Calculations on TiGaSi (Cmcm) with PBEsol yield a density of 5.49 g/cm³, an energy above competing phases of 24 meV/atom and a states at Fermi level of 0.53 per eV per atom.
Calculations on CdSbP (C2) with r²SCAN+rVV10 and r²SCAN yield a mean longitudinal polar phonon of 15 meV.
Calculations on MnCuAl2 (P4/mmm) with r2SCAN yield a largest spin moment within a sphere of 3.05 μB.
With HSE06 + spin-orbit coupling, we obtain for free carriers (electrons) in scheelite LuVO4 a Seebeck coefficient at 300 K (doping 1e+18 per cm³) of -613 μV/K, a Seebeck coefficient at 300 K (doping 1e+19 per cm³) of -416 μV/K, a Seebeck coefficient at 300 K (doping 1e+20 per cm³) of -225 μV/K and a Seebeck coefficient at 300 K (doping 1e+21 per cm³) of -81 μV/K.
Calculations on Sr2YAg5S6 (C2/m) with r2SCAN yield a bulk modulus of 62 GPa.
Calculations on V8CrW (C2/m) with MACE-MPA-0 (machine-learned potential) (remark: without LO-TO splitting) yield a top optical phonon of 276 cm⁻¹.
Calculations on Ba2CaIn2As4 (C2/m) with r²SCAN+rVV10 yield a mean phonon frequency (Ba) of 77 cm-1, a mean phonon frequency (Ca) of 164 cm-1, a mean phonon frequency (In) of 116 cm-1 and a mean phonon frequency (As) of 136 cm-1.
With r2SCAN, we obtain for ordered In0.5Al0.5S (Cm) a calculated smallest direct gap of 1.256 eV.
With r2SCAN, we obtain for the LaMoO4F (0 0 1) surface (C2/m) (top layer O, then Mo) a surface energy of 0.34 J/m².
With r2SCAN, we obtain for Cu5AgAu4 (P4/mmm) an electrons per atom (filled shells, Cu 3d) of 9.8, a band centre from the Fermi level (filled shells, Cu 3d) of -2.54 eV, an electrons per atom (filled shells, Ag 4d) of 9.8, a band centre from the Fermi level (filled shells, Ag 4d) of -5.14 eV, an electrons per atom (filled shells, Au 5d) of 9.7 and a band centre from the Fermi level (filled shells, Au 5d) of -4.89 eV.
Calculations on La2NiRh4P3 (P-4m2) with r2SCAN yield a quadrupole coupling size (Ni) of 7.03 MHz and a highest NQR line (Ni) of 3.51 MHz.
With r2SCAN, we obtain for VCrRuGa (F-43m) an interband ε2 (0.5 eV) of 34, an interband ε2 (0.75 eV) of 18, an interband ε2 (1 eV) of 14, an interband ε2 (1.25 eV) of 12, an interband ε2 (1.5 eV) of 22 and an interband ε2 (2 eV) of 22.
With r2SCAN, we obtain for NaCl-type CdSe (uniaxial [001] strain of -0.75%) a volume of 23.0 Å³ per atom. Experimentally, unstrained CdSe (P63mc) has a volume of 28.05 Å³/atom (diffraction).
Calculations on LaInSe3 (Pnma) with optB88-vdW yield a calculated band gap of 0.89 eV.
Calculations on AuSn2Se4 (Cc) with r²SCAN+rVV10 yield an elastic constant (C44) of 11.2 GPa, an elastic constant (C55) of 25.0 GPa, an elastic constant (C66) of 24.9 GPa, an elastic constant (C15) of -0.1 GPa, an elastic constant (C25) of 0.0 GPa and an elastic constant (C35) of -0.1 GPa.
With PET-OMat-S (machine-learned potential), we obtain for Nb2Ga (I4/mmm) an energy of formation of -0.21 eV per atom.
With r2SCAN, we obtain for Na2Rh2TiO6 (C2/m) an electron mass (along b) of 2.2 m_e, an electron mass (along a) of 2.8 m_e and an electron mass (normal to the ab plane) of 14 m_e.
With r²SCAN+rVV10, we obtain for CsNpRuS3 (P21/m) a sizes of spin moments (with spin-orbit coupling, Np) of 3.13 μB and a sizes of spin moments (with spin-orbit coupling, Ru) of 0.16 μB.
With r2SCAN, we obtain for P2O5 (P41212) a distance to the next valence band of 0.01 eV.
With HSE06, we obtain for RbCdVCl6 (C2) a sizes of the largest moments within atomic spheres (V) of 1.75 μB.
With r2SCAN, we obtain for SrCuCrS3 (P21/m) (T = 600 K) a median speed (heat carriers along the worst direction) of 2.2 km/s and a median lifetime (heat carriers along the worst direction) of 8.2 ps.
Calculations on naphthalene (C10H8) (under 1 GPa pressure) with HSE06+BSE yield a binding energy of the lowest direct exciton of 1.164 eV, an energy of the lowest bright exciton of 3.218 eV and a refractive index at 589 nm with excitons of 2.025.
Calculations on Y3Rh8In (R3m) with r2SCAN yield a mean Bader basin volume (Y) of 14.3 Å³, a mean Bader basin volume (Rh) of 18.3 Å³ and a mean Bader basin volume (In) of 18.2 Å³.
With r2SCAN, we obtain for MoNi5Cu2 (I4/mmm) a unscreened plasma energy of free electrons of 3.37 eV, a lowest plasmon of 11.05 eV, a plasmonic quality −ε1/ε2 at 633 nm of 0.34, a sunlight absorbed by an opaque piece of 32 %, a daylight through a 10 nm film of 12 % and a width of hyperbolic range of 0.00 eV.
With r2SCAN, we obtain for In4GaSn5 (Cmmm) a calculated band gap with spin-orbit coupling of 0.00 eV.
With LDA, we obtain for V2IrRh (Cmmm) (+5.4% shear strain between [100] and [001]) a density of states within about 0.2 eV of the Fermi level of 0.758 states/eV per atom.
Calculations on rhombohedral perovskite KNbO3 with PBEsol yield a volume of 12.8 Å³ per atom. Measurements on KNbO3 (P4mm) find a volume of 12.98 Å³/atom (diffraction).
Calculations on Ag4Zn4Sn3O12 (R3m) with r2SCAN yield a bulk modulus of 124 GPa.
Calculations on Rb3Na(SeO3)2 (P-3m1) with r2SCAN yield a distance to the next valence band of 0.01 eV.
Calculations on Ccce AuSn4(010) on Pm-3m Mg3NF3(100) with r²SCAN+rVV10 yield a shortest distance across of 2.32 Å and an interface dipole of 1.17 eV.
Calculations on As vacancy in Be2Ge2AsP3 (C2) (in the growth that favours it most) with r²SCAN with HSE06 band edges yield a formation energy with Fermi level in mid gap of 1.93 eV.
With r2SCAN, we obtain for Ag2ZnGa8 (C2/m) a field gradient Vzz (Ag) of 5.62 ×10²¹ V/m², a field gradient's asymmetry (Ag) of 0.65, a field gradient Vzz (Zn) of -1.69 ×10²¹ V/m², a field gradient's asymmetry (Zn) of 0.52, a quadrupole coupling size (Zn) of 4.98 MHz and a highest NQR line (Zn) of 1.42 MHz.